With DFT-r2SCAN, we obtain for tetragonal BaGe$_{4}$Zn$_{4}$ in I4/m, No. 87 a total magnetic moment per atom of 0.00 μ_B/atom.

Calculations on trigonal AgAlCu in P3m1, No. 156 with LDA+SOC yield a calculated VBM–CBM gap of 0.00 eV.

Experiment gives CuGaO2 (R-3m) a volume of 11.32 Å³/atom (diffraction). With PET-OMat-S+D3(BJ) (machine-learned potential), we obtain for delafossite CuGaO$_{2}$ a volume per atom of 11.1 Å3/atom.

With DFT-HSE06, we obtain for monoclinic Cs$_{2}$HgI$_{4}$ in P2$_{1}$/m, No. 11 a calculated direct band gap of 2.83 eV.

With DFT-r2SCAN, we obtain for cubic BPSe$_{3}$ in P2$_{1}$3, No. 198 a volume per atom of 35.9 Å3/atom.

Calculations on YGaPb in F-43m with DFT (LDA) yield a density of states within about 0.2 eV of the Fermi energy of 0.700 states/eV per atom, an average electron speed at the Fermi level of 5.325 10⁵ m/s, a second-order elastic constant C$_{11}$ of 67.09 GPa, a second-order elastic constant C$_{12}$ of 47.69 GPa and a second-order elastic constant C$_{44}$ of -14.25 GPa.

Calculations on rhombohedral Cs$_{2}$La$_{3}$SbTe$_{4}$ in R-3m, No. 166 with a learned potential, at 300 K with vibrations, on a structure that the potential relaxed and DFT didn't yield a vibrationally corrected equilibrium volume at 300 K (machine learning interatomic potential) of 40.70 Å3/atom.

With r2SCAN+rVV10, we obtain for tetragonal AsTa in I4$_{1}$md, No. 109 a total magnetic moment per atom of 0.00 μ_B/atom.

With DFT-r2SCAN, we obtain for Sr4Ni4Ge in P3m1 (remark: the magnetic order is undecided) a largest local moment of 0.42 Bohr magnetons, a saturation magnetic polarisation J$_{s}$ of 0.03 T, an absolute value of the spin polarization at E$_{F}$ of 31 % and a min(E$_{non}$-FM) − E$_{FM}$ of 0.1 meV per magnetic atom.

With r2SCAN+rVV10, we obtain for orthorhombic CeLi$_{2}$S$_{3}$ in Cmmm, No. 65 a D$_{calc}$ of 3.20 g/cc, an energy above the lowest-energy combination of other phases of 39 meV/atom and an E$_{coh}$ of 4.55 eV/atom.

With PET-OMat-S (machine-learned potential), we obtain for Fe5Pt3Ni2 in P4/mmm (+1.5% uniaxial strain along [100]) a strain energy per atom of 1.495 meV/atom and a σ (uniaxial, tension positive) of 1.683 GPa.

Calculations on tetragonal CMoV in I-4m2, No. 119 with DFT-PBEsol yield a bulk modulus K of 231 GPa.

Calculations on triclinic Cl$_{2}$PbTe$_{2}$Tl in P-1, No. 2 with r2SCAN+rVV10 yield a solar absorption efficiency of a flat surface of 44 %, a localized surface plasmon resonance quality factor −ε$_{1}$/ε$_{2}$ at 1550 nm of 3.98, a reflectance (1550 nm) of 70 % and a difference in %R between polarizations (λ = 1550 nm) of 74 points.

With DFT-PBEsol, we obtain for orthorhombic Li$_{5}$Sn in Immm, No. 71 a formation energy per atom of -0.30 eV/atom.

When GeHfTe4 (Cmc21) is measured, the band gap is 0.6 eV (UV-vis-NIR absorption). With HSE06+D3, we obtain for orthorhombic GeHfTe$_{4}$ in Cmc2$_{1}$, No. 36 a calculated VBM–CBM gap of 0.59 eV.

Calculations on cubic NbO$_{6}$Pb$_{2}$Zr in Fm-3m, No. 225 with DFT-PBEsol yield a volume per atom of 13.7 Å3/atom.

Calculations on Ca3PdAu2Zn3 in P-62m with PET-OMAD, quasi-harmonic to first order (on a structure that the potential relaxed and DFT didn't) yield an average linear thermal expansion coefficient at 300 K (machine-learning potential) of 18.8 ppm/°C, a Grüneisen parameter γ at 300 K (MLIP) of 1.76, an axial thermal expansivity along a at T = 300 K using a machine-learned force field of 33.0 ppm/°C, a b-axis CTE at 300 K (ML potential) of 33.0 ppm/°C and a thermal expansion coefficient along the c axis at 300 K from a machine-learned potential of -9.4 ppm/°C.

Calculations on tetragonal C$_{2}$SiTi in P-4m2, No. 115 with vdW-DF-cx yield a formation energy per atom of -0.15 eV/atom.

Calculations on hexagonal Mg$_{3}$Sr$_{2}$Zn in P6$_{3}$/mmc, No. 194 with DFT-r2SCAN yield a width of the photon-energy range with indefinite permittivity of 0.00 eV, a chroma of 2, a L* value of 86, an a* of 2, a colour coordinate b* of 0.00 and a minimum ħω_p over polarizations of 2.78 eV.

Calculations on monoclinic CaO$_{4}$SnSr in P2$_{1}$, No. 4 with DFT-r2SCAN yield a total magnetic moment per atom of 0.00 μ_B/atom.

With optB86b-vdW, we obtain for tetragonal BrSiZr in P4/nmm, No. 129 a D$_{calc}$ of 5.30 g/cc and a total DOS at the Fermi energy of 0.402 per eV per atom.

With r2SCAN+rVV10, we obtain for orthorhombic K$_{3}$Se$_{2}$TaTe$_{2}$ in Fmm2, No. 42 an effective mass of the large electron polaron of 1.950 m_0, a Fröhlich polaron coupling constant α$_{e}$ of conduction-band electrons of 2.77, a binding energy of the large electron polaron of 47.0 meV, a Fröhlich polaron coupling constant α$_{h}$ of valence-band holes of 2.42, a large-polaron binding energy E$_{p}$ (holes) of 40.7 meV and a mean longitudinal optical phonon energy ħω_LO of 16 meV.

Calculations on rhombohedral AsCTi$_{2}$ in R-3m, No. 166 with DFT-PBEsol yield a Debye temperature Θ$_{D}$ from the average sound velocity of 396.3 K.

Calculations on monoclinic Ca$_{4}$O$_{9}$Ta$_{2}$ in C2, No. 5 (no spin) with DFT-r2SCAN yield a calculated VBM–CBM gap of 4.35 eV.